Formula	Symmetry	System	Theory	Remark	Result	observed
alpha-Co2Si	-	-	r²SCAN	-	lattice parameter along the a axis 4.854 Å; lattice parameter b 3.704 Å; lattice constant c 6.966 Å	a = 4.906, b = 3.729, c = 7.09 Å (powder, Guinier X-ray diffraction, on the paper's own axes)
CaTiNbIr2	#119	substitutional hafnium on the calcium site, 1 in 5	r²SCAN	-	lattice parameter along the a axis 4.345 Å; lattice constant c 10.47 Å; average distance from the dopant site to its 16 nearest neighbors 3.337 Å; volumetric strain based on volume per atom -1.244 %	-
Y2CrN	#166	+1.5% biaxial strain in the (0001) plane	r²SCAN	-	lattice parameter along the a axis 3.501 Å; lattice constant c 23.64 Å; theoretical density 4.839 g cm⁻³; nearest-neighbor distance averaged over all atoms 2.645 Å; shortest Cr nearest-neighbour distance 3.282 Å; distance from Cr to its farthest first-shell neighbor 3.501 Å	-
wurtzite GaN	#186	-	rVV10	-	lattice parameter along the a axis 3.236 Å; lattice constant c 5.280 Å	a = 3.19, c = 5.177 Å (hexagonal, polycrystal, powder X-ray diffraction)
InAl5P3Sb3	#156	-1.6% biaxial strain in the (0001) plane	r²SCAN	-	lattice parameter along the a axis 4.083 Å; lattice constant c 20.75 Å; theoretical density 3.924 g cm⁻³; nearest-neighbor distance averaged over all atoms 2.472 Å; shortest In nearest-neighbour distance 2.544 Å; distance from In to its farthest first-shell neighbor 2.699 Å	-
K2NaBi	P63/mmc	-	r²SCAN	-	lattice parameter along the a axis 5.718 Å; lattice constant c 11.18 Å	-
Cr2O3	R-3c	-	r²SCAN	not the ground state	lattice parameter along the a axis 4.996 Å; lattice constant c 13.52 Å; theoretical density 5.181 g cm⁻³; nearest-neighbor distance averaged over all atoms 1.970 Å	a = 4.958 Å (corundum, 298 K), density 5.21 g/cm³ (specific gravity)
MgCd2S2Te	#8	-	HSE06	-	lattice parameter along the a axis 7.385 Å; lattice parameter b 4.264 Å; lattice constant c 10.55 Å; theoretical density 4.406 g cm⁻³; nearest-neighbor distance averaged over all atoms 2.582 Å; mean bond length at the Te site for 4-fold coordination 2.764 Å	-
Fr4HfTe4	#121	-	r²SCAN	-	lattice parameter along the a axis 7.880 Å; lattice constant c 15.63 Å; theoretical density 5.410 g cm⁻³; nearest-neighbor distance averaged over all atoms 3.286 Å; shortest nearest-neighbor distance 2.729 Å	-
BaSrTi2O6	#225	-	r²SCAN	-	lattice parameter along the a axis 7.923 Å	-
In3GaAs2Sb2	#38	-1% biaxial strain in the (010) plane	r²SCAN	-	lattice parameter along the a axis 4.350 Å; lattice parameter b 8.893 Å; lattice constant c 12.35 Å; theoretical density 5.611 g cm⁻³; nearest-neighbor distance averaged over all atoms 2.621 Å; shortest In nearest-neighbour distance 2.628 Å	-
CuHg2GaSe3S	#8	Cm order with 67% unlike pairs	r²SCAN	-	lattice parameter along the a axis 8.123 Å; lattice parameter b 8.181 Å; lattice constant c 7.180 Å; theoretical density 6.767 g cm⁻³; nearest-neighbor distance averaged over all atoms 2.422 Å	-
In2Ga2SSe3	#1	substitutional bismuth on the sulfur site (site 2 of 2), 1 in 4	r²SCAN+D3(BJ)	-	lattice parameter along the a axis 3.875 Å; lattice parameter b 6.661 Å; lattice constant c 17.09 Å; average distance from the dopant site to its 3 nearest neighbors 2.786 Å; volumetric strain based on volume per atom 2.259 %	-
InGa2Al3As4Sb2	#8	+3% uniaxial strain along [100]	r²SCAN	-	lattice parameter along the a axis 15.97 Å; lattice parameter b 4.148 Å; lattice constant c 9.857 Å; theoretical density 4.648 g cm⁻³; nearest-neighbor distance averaged over all atoms 2.525 Å; shortest Sb nearest-neighbour distance 2.598 Å	-
AsTe2	-	(0001) film, about 11 Å thick	PBEsol	-	lattice parameter along the a axis 4.134 Å; nearest-neighbor distance averaged over all atoms 2.886 Å; thickness between the outermost atoms 8.751 Å	-
CuAu-I-type MnPt	-	-	optB88-vdW	-	lattice parameter along the a axis 2.811 Å; lattice constant c 3.702 Å	a = 2.827 Å (β1, primitive tetragonal, 50 at.% Pt, c/a = 1.298, X-ray diffraction)